First-principles data

With HSE06, we obtain for TlInF6 (space group R-3) (at the lattice parameters of InRhF6) a calculated min. direct gap of 4.904 eV.
With HSE06, we obtain for Pb2Cd2SSe3 (space group R3m) a calculated min. direct gap of 1.832 eV.
With r2SCAN+rVV10, we obtain for Ti2InYO7 (space group Imma) a calculated min. direct gap of 2.064 eV.
With r2SCANh, we obtain for SnNa2BrI3 (space group I4mm) a calculated min. direct gap of 1.632 eV.
With HSE06, we obtain for MgCuRbS2 (space group Cmme) a calculated min. direct gap of 3.556 eV.
Calculations on Bi2BaS6 (space group P-31m) with TASK yield a calculated min. direct gap of 0.736 eV.
With HSE12, we obtain for α-germanium(II) telluride (+1.5% [1-100]/[11-20] shear strain) a calculated min. direct gap of 1.128 eV.
With HSE06, we obtain for Ti3Sr4O10 (space group I4/mmm) ((110) biaxial strain, ε∥ = +1.6%, ε⊥ = 0) a calculated min. direct gap of 3.585 eV.
With HSE06, we obtain for ordered RuAs1.5P0.5 (space group Pm) ((001)-plane biaxial strain: +2.4%) a calculated min. direct gap of 1.368 eV, an elastic strain energy of 22.87 meV per atom and a mean in-plane stress (negative in compression) of 9.359 GPa.
Calculations on TlCdCsP2 (space group C2/m) (at the lattice parameters of CsCdInP2) with WC yield a calculated min. direct gap of 0.220 eV.
With DD-r2SCANH, we obtain for PbSWO6 (space group P3) a calculated min. direct gap of 5.173 eV.
With PBEsol, we obtain for the (010) surface of Ba6PtAs2 (space group C2/m) (4.6 Å film) (remark: doubtful: the gap is so narrow that the bands may be crossed or inverted) a calculated min. direct gap of 0.093 eV.
Calculations on ScGe2SbTe5 (space group P3m1) (-1% biaxial strain in the (0001) plane) with GLLB-SC yield a calculated min. direct gap of 0.786 eV.
With LDA, we obtain for Na3SiTe3 (space group C2/m) a calculated min. direct gap of 1.399 eV.
With HSE06, we obtain for CaMg2In2N4 (space group Cm) a calculated min. direct gap of 1.653 eV.
With r2SCAN, we obtain for ScNa2PSe2S2 (space group P2/m) a calculated min. direct gap of 1.567 eV.
Calculations on Ca2HgP2 (space group I4/mmm) with PBEsol (remark: doubtful: the gap is so narrow that the bands may be crossed or inverted) yield a calculated min. direct gap of 0.966 eV.
With evGW@r2SCAN, we obtain for lithium aluminum disulfide (space group P6_3/mmc) a calculated min. direct gap of 4.300 eV.
With RS-DDH, we obtain for CH8N4O4Te (space group P-1) (+2% biaxial strain in the (100) plane, other dimensions held) a calculated min. direct gap of 6.378 eV.
With TASK, we obtain for CdBaSeTe (space group R3m) a calculated min. direct gap of 2.524 eV.
With LDA, we obtain for Mo2SSe2Te (space group Pm) ((001)-plane biaxial strain: +2%) a calculated min. direct gap of 1.153 eV.
Calculations on Mg3ZnSe4 (space group Amm2) (+1% biaxial strain in the (010) plane) with DD-r2SCANH yield a calculated min. direct gap of 3.920 eV.
With DD-PBE0, we obtain for MgZnNa2F6 (space group Fm-3m) a calculated min. direct gap of 11.26 eV.
With PBEsol, we obtain for K2GeCl6 (space group I4/m) (+3% [100]/[001] shear strain) a calculated min. direct gap of 2.006 eV.
With r2SCAN, we obtain for ordered Cd0.4Zn0.6Se (space group R3m) (at the lattice parameters of Mg2Zn3Se5) a calculated min. direct gap of 1.360 eV.
With HSE06, we obtain for Sr2HfS4 (space group Pbam) (-0.5% uniaxial strain along [010]) a calculated min. direct gap of 2.407 eV.
Calculations on ferroelectric lithium metaniobate (space group R3c) with HSE06 yield a calculated min. direct gap of 5.096 eV. In experiments on it, the smallest direct gap is 3.8 eV (single crystal, optical absorption).
Calculations on the (100) surface of BaAg2SiSe2Te2 (space group C2) (11.0 Å film) with HISS (remark: doubtful: the cells may differ in a second way, such as a distortion that only some of them made, so their differences needn't come from the stated change) yield a calculated min. direct gap of 2.289 eV.
Calculations on FeSi-type RuSi (space group P213) with HSE06 yield a calculated min. direct gap of 0.875 eV. Measurements on it find a band gap of 0.26 eV (electrical transport).
With optB88-vdW, we obtain for Tl2CaI4 (space group C2/m) (uniaxial strain ∥ [010]: -3.6%, transverse dimensions constant) (remark: doubtful: it relaxed to a cell whose proportions differ from the given one's by over 8%) a calculated min. direct gap of 2.993 eV.
With GW (G₀W₀@HSE06), we obtain for Zn4CdSSe4 (space group I-4m2) a calculated min. direct gap of 2.620 eV.